formula, space group, case, method, remark, heat of formation [eV per atom], observed
FeCo2Ga, P4/mmm, -, PET-OMat-S (machine-learned potential), -, -0.18, "FeCo2Ga (Fm-3m): formation enthalpy = -103 kJ/mol, or -0.267 eV per atom (at 298 K, by direct synthesis calorimetry)"
triclinic MnMg2I3Br3, "P1, triclinic", -, DFT-LDA, doubtful: it includes the strain energy of another functional's geometry, -1.29, -
NaCl-type KBr, -, -, optB88-vdW, -, -1.87, "formation enthalpy = -393.8 kJ/mol (B1, 298.15 K)"
NbRu2Pt, P4/mmm, -, DFT (PBEsol), -, -0.41, -
Pt2Tl3, P-3m1, -, DFT (PBEsol), -, -0.03, -
trigonal ordered In0.5Al0.5S0.25Te0.75, "P3m1, trigonal", -, rev-vdW-DF2, -, -0.39, -
RbAuSeS, Pmc21, -, DFT (PBEsol), -, -0.59, -
monoclinic NaSbS2, C2/c, -, MS2, -, -0.75, -
rhombohedral MgNa3K3Cl8, "R-3m, rhombohedral", -, r²SCAN+rVV10, -, -2.21, -
MnPd9In2, P4/mmm, -, r2SCAN meta-GGA, -, -0.43, -
Ag1.125Cu1.875PS4, Pmn21, random alloy, r2SCAN meta-GGA, -, -0.31, -
cubic Ga12W, "Im-3, cubic", -, BEEF-vdW, doubtful: this method may have relaxed the cell to another structure than the given one, 0.02, -
rhombohedral V4Ba7O17, "R-3m, rhombohedral", -, r2SCAN meta-GGA, -, -3.03, -
triclinic AgRbBr6, "P-1, triclinic", -, r²SCAN+rVV10, -, -0.56, -
tetragonal GaZnAu2Sr, "I-4m2, tetragonal", -, DFT (PBEsol), -, -0.55, -
Ga5SbAs4, I-4, -, optB88-vdW, doubtful: it includes the strain energy of another functional's geometry, -0.28, -